Computed values

Task: estimate the r2SCAN result for a-Fe₄₉Co₂₇Ta₁₈B₆ (at.%) (remark: a learned potential made the glass).
Answer: vibrational entropy at 300 K 3.68 k_B per atom and zero-point energy 37.5 meV atom⁻¹

Q: What does PBEsol+DMFT give for tetragonal Nb₄N₃ (+1.5% uniaxial strain along [110], other dimensions held)?
A: The Sommerfeld coefficient is 8.218 mJ/(mol K²).

Task: estimate the r2SCAN result for orthorhombic intermetallic Sc₂Cu₂Ga₃ (space group #63).
Answer: energy above the ground-state hull 56 meV atom⁻¹, cohesive energy Ec 3.96 eV/atom, DOS at the Fermi level 0.50 per eV per atom, unrenormalized Sommerfeld coefficient γ0 8.26 mJ/(mol K²) and density 6.07 g/cc

Task: estimate the r2SCAN result for tetragonal Sc₃Ru₂Ge (scandium ruthenium germanide) (space group #123).
Answer: energy above the ground-state hull 23 meV atom⁻¹, cohesive energy Ec 5.46 eV/atom, DOS at the Fermi level 0.36 per eV per atom, unrenormalized Sommerfeld coefficient γ0 5.10 mJ/(mol K²) and density 6.69 g/cc

Task: estimate the r2SCAN result for Ca2LaPt (space group Cmcm).
Answer: energy above the ground-state hull 40 meV atom⁻¹, cohesive energy Ec 4.08 eV/atom, DOS at the Fermi level 0.93 per eV per atom, unrenormalized Sommerfeld coefficient γ0 8.76 mJ/(mol K²), density 5.35 g/cc and heat of formation with spin-orbit effects included -0.619 eV/atom

Q: What does r2SCAN give for rhombohedral intermetallic Ba₆RhAg (space group #148)?
A: The energy above the ground-state hull is 23 meV atom⁻¹, the cohesive energy Ec is 2.74 eV/atom, the DOS at the Fermi level is 0.80 per eV per atom, the unrenormalized Sommerfeld coefficient γ0 is 15.04 mJ/(mol K²) and the density is 4.14 g/cc.

Task: estimate the r²SCAN, harmonic result for orthorhombic intermetallic Th₂Ga₄Al₃ (space group #64) (element: Al).
Answer: ω_upper/ω_lower of the lowest phonon gap (r2SCAN, 1 if none) 1.1, phonon zero-point energy computed with the r2SCAN functional 29.7 meV atom⁻¹, DFT (r2SCAN) vibrational entropy at T = 298 K 315.9 J/(mol K), r2SCAN Al-projected mean phonon frequency ⟨ω⟩ 229 1/cm, aluminum mean force constant ⟨F⟩ calculated with r2SCAN 92 N/m and RMS displacement of Al along one axis at 0 K (r2SCAN) 0.0568 Å

In experiments on La2CuO4 (Cmce), the volume is 13.58 Å³/atom (diffraction) and the density is 7.03 g/cm³ (single crystal, annealed in N2). In experiments on La2CuO4 (orthorhombic, Cmce), the bulk modulus is 150 GPa (powder, energy-dispersive synchrotron X-ray diffraction).
Q: What does r2SCAN give for T′-La₂CuO₄ (space group #139)?
A: The mean atomic volume Vat (T = 300 K) is 14.56 Å³/atom, the density at 300 K is 6.61 g/cc, the static bulk modulus is 138 GPa, the K(T = 0 K) is 134 GPa, the K(T = 300 K) is 131 GPa and the isobaric heat capacity at 300 K is 152.6 J/(mol K).

Q: What does PBEsol+DMFT give for OsAg2CuO4 (space group P2/m)?
A: The Sommerfeld coefficient is 15.864 mJ/(mol K²).

Q: What does r2SCAN give for orthorhombic Sr₄TiRuO₈ (strontium titanium ruthenium oxide) (space group #65)?
A: The vibrational entropy at 50 K is 22 J/(mol K), the vibrational entropy at 100 K is 88 J/(mol K), the vibrational entropy at 200 K is 223 J/(mol K), the vibrational entropy at 298 K is 329 J/(mol K), the vibrational entropy at 600 K is 547 J/(mol K) and the vibrational entropy at 1000 K is 720 J/(mol K).

Task: estimate the r²SCAN+U result for orthorhombic CoCrO₄ (cobalt chromium oxide) (space group #63).
Answer: vibrational entropy at 50 K 5.4 J/(mol K), vibrational entropy at 100 K 25.2 J/(mol K), vibrational entropy at 200 K 71.4 J/(mol K), vibrational entropy at 298 K 110.4 J/(mol K), vibrational entropy at 600 K 196.2 J/(mol K) and vibrational entropy at 1000 K 268.2 J/(mol K)

Q: What does PBEsol+DMFT give for VSn4S10 (space group P-3m1) (on the lattice of VSn4Se10)?
A: The Sommerfeld coefficient is 77.09 mJ/(mol K²).

Q: What does PBEsol+DMFT give for hexagonal CaCo₃CuB (calcium cobalt copper boride) (space group #191) (+1.5% biaxial strain in the (0001) plane)?
A: The Sommerfeld coefficient is 46.932 mJ/(mol K²).

Task: estimate the r2SCAN result for tetragonal LaAl₃Ge (lanthanum aluminum germanide) (space group #107).
Answer: energy above the ground-state hull 56 meV atom⁻¹, cohesive energy Ec 4.14 eV/atom, DOS at the Fermi level 0.32 per eV per atom, unrenormalized Sommerfeld coefficient γ0 3.80 mJ/(mol K²) and density 4.69 g/cc

Task: estimate the harmonic phonons in HSE06 (with PBEsol+U's Born charges) result for orthorhombic ZnV₃O₇ (zinc vanadium oxide) (space group #62).
Answer: vibrational contribution to the entropy at T = 298 K at the HSE06 level 197 J/(mol K), isochoric phonon heat capacity at 298 K (harmonic, HSE06 hybrid functional) 198 J/(mol K), upper-to-lower edge frequency ratio of the lowest phonon band gap (HSE06, 1 if no gap) 1.28, highest Γ-point phonon frequency without LO-TO splitting (HSE06) 1089 1/cm, HSE06 most negative phonon frequency (0 if no imaginary modes) 0 1/cm and lowest ω_opt(Γ) from HSE06 (< 0 if imaginary) 45 1/cm

Q: What does PBEsol+DMFT give for tetragonal SrNi₂Si₂ (strontium nickel silicide) (space group #139)?
A: The Sommerfeld coefficient is 7.775 mJ/(mol K²).